CdNi3N [Pm-3m, #221]
functional: r2SCAN meta-GGA
mean atomic volume: 11.1 Å³/atom
experimental value: volume = 11.40 Å³/atom (diffraction)

hcp Cd, (10-10) biaxial strain, ε = +1.5%
functional: DFT (PBEsol)
mean atomic volume: 21.3 Å³/atom
experimental value: unstrained Cd (P63/mmc): volume = 21.59 Å³/atom (diffraction)

MnVSe2 [R3m]
functional: r2SCAN meta-GGA
mean atomic volume: 21.4 Å³/atom

ZnCu2SiO4 [C222, #21]
functional: HSE06 hybrid DFT
mean atomic volume: 13.1 Å³/atom

MoVLiO6 [Cm, #8]
functional: r2SCAN+rVV10
mean atomic volume: 11.4 Å³/atom

CsLiZn2Br6 [I4/mcm]
functional: r2SCAN+rVV10
mean atomic volume: 34.6 Å³/atom

Cr2F5 [C2/m, #12]
functional: r2SCAN+U
mean atomic volume: 17.5 Å³/atom
experimental value: Cr2F5 (C2/c): volume = 12.87 Å³/atom (diffraction)

antifluorite Rb2S [Fm-3m], at 8 GPa
functional: PET-OMat-S (machine-learned potential)
mean atomic volume: 30.4 Å³/atom
experimental value: Rb2S (Fm-3m) at ambient pressure: volume = 37.31 Å³/atom (diffraction)

NaNSiO [R3m, #160]
functional: DFT (PBEsol)
mean atomic volume: 16.2 Å³/atom

ZnCa2N2 [I4/mmm, #139]
functional: r2SCAN meta-GGA
mean atomic volume: 16.1 Å³/atom
experimental value: volume = 16.26 Å³/atom (diffraction)

MnCl [P-3m1, #164]
functional: r2SCAN+rVV10
mean atomic volume: 20.5 Å³/atom

CoTbH3 [Pm-3m, #221]
functional: DFT (PBE)
mean atomic volume: 8.7 Å³/atom

MoPo3O9 [R-3]
functional: r2SCAN+rVV10
mean atomic volume: 13.6 Å³/atom

Rb5Ni2Pd3F15 [P4/mmm]
functional: r2SCAN+U
mean atomic volume: 15.0 Å³/atom

WLiCsO4 [I-4, #82]
functional: DFT (PBE)
mean atomic volume: 21.5 Å³/atom

Mg3Na2K3H12 [R-3m, #166]
functional: r2SCAN meta-GGA
mean atomic volume: 13.3 Å³/atom

ScSiTe [P-3m1, #164]
functional: r2SCAN meta-GGA
mean atomic volume: 25.1 Å³/atom

Be8SiAs4 [I-4m2, #119]
functional: r2SCAN meta-GGA
mean atomic volume: 14.2 Å³/atom

AlIn2P3 [P3m1, #156]
functional: DFT (PBE)
mean atomic volume: 24.8 Å³/atom

CuZrGe [Pnma, #62]
functional: r2SCAN meta-GGA
mean atomic volume: 16.1 Å³/atom

BeTiO3 [R-3c]
functional: DFT (PBE)
mean atomic volume: 9.2 Å³/atom

L21 GaMnRu2
functional: r2SCAN meta-GGA
mean atomic volume: 13.2 Å³/atom

Ca5Ga2N4 [Cmce]
functional: r2SCAN meta-GGA
mean atomic volume: 17.4 Å³/atom

C15 Zn2Zr, -3% strain applied along the [001] axis
functional: r2SCAN meta-GGA
mean atomic volume: 16.3 Å³/atom
experimental value: unstrained Zn2Zr (Fd-3m): volume = 16.86 Å³/atom (diffraction)

Sn5Ba [P6/mmm, #191]
functional: r2SCAN meta-GGA
mean atomic volume: 31.9 Å³/atom

LaTaON2 [Ima2]
functional: r2SCAN+D4
mean atomic volume: 13.3 Å³/atom

BiSbCl6 [P21, #4]
functional: r2SCAN+D4
mean atomic volume: 27.8 Å³/atom

Na3Mn4P4 [P4mm]
functional: r2SCAN meta-GGA
mean atomic volume: 19.8 Å³/atom

MoO2Br2 [Cc, #9]
functional: r2SCAN+rVV10
mean atomic volume: 22.4 Å³/atom

IrMgSb [P63/mmc, #194]
functional: r2SCAN+rVV10
mean atomic volume: 17.8 Å³/atom

BiSI [Pnma, #62]
functional: r2SCAN+rVV10
mean atomic volume: 34.2 Å³/atom
experimental value: volume = 29.62 Å³/atom (diffraction)

SnSi5 [I-4m2], +3% biaxial strain in the (001) plane
functional: DFT (PBEsol)
mean atomic volume: 22.9 Å³/atom